CoCu₂O₂S₂Sr₂ (space group No. 139) | DFT (r2SCAN) | largest spin moment within a sphere: 2.36 μB [measured: ordered moment 3.81 μB (for Co, powder neutron diffraction)]
chrysoberyl (beryllium aluminum oxide), calculated at 600 K | DFT (r2SCAN) | lattice thermal conductivity within one 100 nm grain (a): 7.4 W/(m K) | lattice thermal conductivity within one 100 nm grain (b): 11 W/(m K) | lattice thermal conductivity within one 100 nm grain (c): 11 W/(m K)
BiTaZn (space group No. 139) | DFT (LDA) | density of states within about 0.2 eV of the Fermi level: 0.315 states/eV per atom
GaNb3N6 (space group R3) | DFT (r2SCAN) | volume: 11.4 Å³ per atom
CsNaGe2H6 (space group Pm) | DFT (LDA) (remark: doubtful) | hole mass (harmonic mean over directions): 1.648 m_e
potassium orthonitrate (space group No. 62) | DFT (r2SCAN) | highest polar longitudinal frequency: 972 cm-1
Sc5AuZn4 (space group P4/mmm) | DFT (r2SCAN) | shear modulus: 50.7 GPa | Young's modulus: 128 GPa | Poisson ratio: 0.26 | density: 6.09 g/cm³ | hydrostatic bulk modulus: 87.7 GPa | universal anisotropy index: 0.94
hexagonal lanthanum(III) oxide (space group No. 164), nitrogen–yttrium defect pair (NO–YLa) | DFT (r2SCAN) (remark: the host may rearrange around N_O–Y_La(+2)) | metastable transition level above valence band (+2/+1): 1.35 eV